Computed values

Calculations on NaSrP (P6_3/mmc, No. 194) with r²SCAN yield a volume of 25.2 Å³/atom.
Calculations on Cr3Si-type Ti3Pt with GGA-PBE yield a volume of 16.1 Å³/atom. Measurements on Ti3Pt (Pm-3n) find a volume of 15.91 Å³/atom (diffraction).
With r²SCAN, we obtain for Ra3Al2Sn2 (Immm, No. 71) a volume of 38.6 Å³/atom.
With PET-OMat-S (machine-learned potential), we obtain for half-Heusler TiNiGe (P = 12 GPa) a volume of 14.0 Å³/atom.
Calculations on NbS2Cl2 (C2/m, No. 12) with HSEsol yield a volume of 23.1 Å³/atom. In the lab, it shows a volume of 21.90 Å³/atom (diffraction).
Calculations on Rb2CaSnO4 (P2/m, No. 10) with r²SCAN yield a volume of 16.0 Å³/atom.
Calculations on rock-salt HfN (P = 1.5 GPa) with SevenNet-0 (machine-learned potential) yield a volume of 11.6 Å³/atom. In the lab, HfN (Fm-3m) at ambient pressure shows a volume of 11.53 Å³/atom (diffraction).
With PET-OMAD-S (machine-learned potential), we obtain for TlBiTe2 (R-3m, No. 166) a volume of 33.6 Å³/atom.
Calculations on CdSe (Cmc21) with Stillinger-Weber (force field) yield a volume of 27.7 Å³/atom. In experiments on CdSe (P63mc), the volume is 28.05 Å³/atom (diffraction).
Calculations on Tl3In3TeS2 (P31m, No. 157) with r²SCAN+rVV10 yield a volume of 28.7 Å³/atom.
Calculations on ReF4 (C2/m, No. 12) with r²SCAN yield a volume of 16.1 Å³/atom.
Calculations on Li3PaO4 (P2/c, No. 13) with r²SCAN yield a volume of 11.2 Å³/atom.
Calculations on corundum-type Mg4Ta2O9 (P-3c1, No. 165) with r²SCAN yield a volume of 10.8 Å³/atom. Measurements on it find a volume of 10.82 Å³/atom (diffraction).
With r²SCAN, we obtain for Os2PtBe (P4mm, No. 99) a volume of 12.8 Å³/atom.
With r²SCAN+rVV10, we obtain for RbAuSnPo3 (P4cc, No. 103) a volume of 37.5 Å³/atom.
With GGA-PBE, we obtain for Ag a volume of 17.6 Å³/atom. Measurements on it find a volume of 17.05 Å³/atom (293 K, diffraction).